First-principles data

C40 niobium disilicide (P6_422, hexagonal) by LDA -> heat of formation -0.64 eV atom⁻¹; vs experimental value: formation enthalpy = -138.1 kJ/mol, or -0.4771 eV/atom (hexagonal, 298 K)
InCr(BF4)2 (C2/m, monoclinic) by r2SCAN+U -> heat of formation -2.63 eV atom⁻¹
Th3P4-type La3S4 by r²SCAN -> heat of formation -2.47 eV atom⁻¹; vs experimental value: formation enthalpy = -401 kcal/mol (298 K)
SnSSe (C2/m) by SevenNet-l3i5+D3(BJ) (machine-learned potential) -> heat of formation -0.45 eV atom⁻¹
LaCo3Ga2 (P6/mmm) by r²SCAN -> heat of formation -0.25 eV atom⁻¹
Y6RuI10 (P-1) by r2SCAN+rVV10 -> heat of formation -1.40 eV atom⁻¹
ZrNbWN5 (P4/mmm) by r²SCAN -> heat of formation -0.96 eV atom⁻¹
PtCu (Cmmm) by r²SCAN -> heat of formation -0.13 eV atom⁻¹
Co2MnAl (P4/mmm) by GAM (remark: doubtful) -> heat of formation -0.26 eV atom⁻¹; vs experimental value: Co2MnAl (alloy, Pm-3m): formation enthalpy = -110.4 kJ/mol (298 K, high-temperature direct synthesis calorimetry)
VPO5 (P3m1), no spin by r²SCAN -> heat of formation -2.11 eV atom⁻¹; vs experimental value: VPO5 (phase not stated): formation enthalpy = -1658.5 kJ/mol, or -2.4556 eV/atom (298 K)
AgBi5Te2 (R3m, rhombohedral) by r2SCAN+rVV10 -> heat of formation -0.07 eV atom⁻¹
ordered NaTa0.25Nb0.75Se1.5Te0.5 (Cm, monoclinic) by GGA-PBEsol -> heat of formation -0.91 eV atom⁻¹
MgW2O6 (P42/mnm) by r²SCAN -> heat of formation -2.42 eV atom⁻¹
YScSb (P4/nmm, tetragonal) by LDA (remark: doubtful: it includes the strain energy of another functional's geometry) -> heat of formation -0.94 eV atom⁻¹
Na2Ti12O25 (P1) by r2SCAN+U -> heat of formation -3.20 eV atom⁻¹
Cs3Be2Br8 (R-3m) by r2SCAN+rVV10 -> heat of formation -1.48 eV atom⁻¹
Zn5SnS5Se (Pm, monoclinic) by PET-OMat-S (machine-learned potential) -> heat of formation -0.67 eV atom⁻¹
zinc aluminum telluride (P-42m, tetragonal) by PET-OMAD-S (machine-learned potential) -> heat of formation -0.40 eV atom⁻¹
Cr3MnAl2 (P4mm, tetragonal) by GGA-PBEsol -> heat of formation -0.16 eV atom⁻¹
C16H13Cl2FN2OS (P-1, triclinic) by r2SCAN+rVV10 -> heat of formation -0.12 eV atom⁻¹
TaNbIn (I4mm, tetragonal) by r2SCAN+SOC -> heat of formation 0.00 eV atom⁻¹
Ca2Ta4C5 (P-3m1, trigonal) by r²SCAN -> heat of formation -0.46 eV atom⁻¹
Na2Tl3RhF9 (P-3m1) by r²SCAN -> heat of formation -2.20 eV atom⁻¹
MnTcF6 (P2/c, monoclinic) by r2SCAN+U -> heat of formation -2.67 eV atom⁻¹